According to r²SCAN+rVV10, NaPH2Se4 [Fdd2] has a formation energy of -0.28 eV per atom. According to DFT-r2SCAN, ThIrSb [P63mc] has a density of 12.53 g/cm³, an energy above competing phases of 68 meV/atom, a cohesive energy of 6.19 eV/atom and a states at Fermi level of 0.26 per eV per atom. According to DFT-HSE06, BaSrHf2O6 [I-42m] has a formation energy of -3.45 eV per atom. According to DFT-r2SCAN, NaBaLuF6 [P312] (remark: without LO-TO splitting) has a highest zone-center phonon of 483 cm⁻¹. At the r²SCAN+rVV10 level, KCu3Te3 [C2/m] shows a volume of 26.3 Å³ per atom. At the r²SCAN+U level, Ba2MnReO6 [Fm-3m] shows a shear modulus of 63 GPa and a Young's modulus of 163 GPa. According to r²SCAN with the coupling to phonons, CaPtSi3 [I4mm] has a Sommerfeld coefficient γ in r2SCAN of 4.88 mJ/(mol K²). At the r²SCAN, of the electrons alone, at long wavelengths level, Na3VO4 [I-42m] shows a refractive index of 1.663 and a birefringence of 0.004. According to DFT-r2SCAN, Heusler ScNi2Sn [Fm-3m] has a phonon-limited resistivity at 300 K of 42.1 μΩ cm. According to PBE+D3(BJ), Se5S [C2] has a lattice constant a of 12.17 Å, a lattice constant b of 4.138 Å, a lattice constant c of 6.978 Å, a density of 4.895 g/cm³, a mean distance to the nearest neighbour of 2.356 Å and a β of the conventional cell of 124.5 °. At the DFT-PBEsol level, PbTiSe3 [P4mm] shows a volume of 26.5 Å³ per atom. At the r²SCAN+D3(BJ) level, a sheet of I-Cu2WS4 [I-42m] (2 layers) shows a cleavage energy of 0.38 J/m². According to DFT-r2SCAN, Cs2SbF5 [Cmcm] has a volume of 21.3 Å³ per atom. At the DFT-r2SCAN level, Nb3GeN [Cmcm] shows a density of 8.38 g/cm³, an energy above competing phases of 28 meV/atom, a cohesive energy of 6.41 eV/atom and a states at Fermi level of 0.41 per eV per atom. According to PET-MAD-S 1.6 (machine-learned potential), Pd [Fm-3m] (+0.75% biaxial strain in the (001) plane) has an energy relative to the unstrained cell of 0.378 meV/atom and a mean in-plane stress, positive in tension of 0.553 GPa. At the RPBE level, CuAu-ordered GaAlAs2 [P-4m2] (-1.2% biaxial strain in the (110) plane) shows a volume of 24.3 Å³ per atom. According to r²SCAN+U, Ni2FeOF5 [P-421m] has a density of 4.72 g/cm³ and an energy above competing phases of 29 meV/atom. According to DFT-r2SCAN, K2NbO3(OH) [Pc] has a volume of 13.4 Å³ per atom. At the PET-MAD-S 1.6 (machine-learned potential) level, ZrTa5C6 [C2/m] shows a bulk modulus of 247 GPa. At the r²SCAN+rVV10 level, Pb2InI5 [I4/mcm] shows a density of 6.53 g/cm³, an energy above competing phases of 16 meV/atom and a cohesive energy of 2.68 eV/atom. According to r²SCAN+rVV10, cubic K2Sn2O3 has a volume of 20.2 Å³ per atom. In experiments on K2Sn2O3 (R-3m), the volume is 21.28 Å³/atom (diffraction). According to DFT-r2SCAN, KPt(CN)3 [C2] has a density of 3.31 g/cm³, an energy above competing phases of 77 meV/atom and a cohesive energy of 5.58 eV/atom. According to DFT-r2SCAN, WNbC2 [P-6m2] (on the lattice of TaNbC2) has a resistivity from phonons at 300 K (in the basal plane) of 27.06 μΩ cm, a resistivity from phonons at 300 K (along c) of 145.6 μΩ cm, an electron-phonon coupling constant λ of 0.618 and an electrons' mean free path at 300 K of 3.299 nm. At the DFT-r2SCAN level, OsAsTe [P21/c] shows a density of 10.82 g/cm³, an energy above competing phases of -60 meV/atom and a cohesive energy of 4.69 eV/atom. When it is measured, the density is 10.99 g/cm³ (arsenopyrite type, 298 K, X-ray density). At the DFT-PBEsol level, antifluorite Mg2Si (-0.5% biaxial strain in the (110) plane) (remark: without LO-TO splitting) shows a highest zone-center phonon of 290 cm⁻¹. In the lab, unstrained Mg2Si (Fm-3m) shows a highest zone-centre phonon of 267 cm⁻¹ (at 300 K). At the r²SCAN, for the best-conducting or the mean polarisation level, SrIn8 [I4/mmm] shows an energy of the lowest plasmon for the best-conducting or the mean polarisation of 11.02 eV. According to DFT-r2SCAN, BaSiB2O6 [P1] has a volume of 11.0 Å³ per atom. According to PBEsol+D3(BJ), ZnSiN2 [R3m] has an electron effective mass of 0.22 electron masses. According to DFT-PBE, TlHg2InTe4 [I-42m] has a volume of 40.8 Å³ per atom. According to DFT-r2SCAN, Cs2Nb3Sn5Br [P-6m2] has a volume of 36.5 Å³ per atom. At the r²SCAN+U level, Ac2CoMnO6 [P4/mmm] shows a volume of 12.3 Å³ per atom. According to DFT-r2SCAN, Ba4MnO4N [P4/nmm] has a largest atomic moment of 3.23 μB, a magnetisation of 0.00 T and a lead of parallel spins over the best other order of -97 meV per magnetic atom.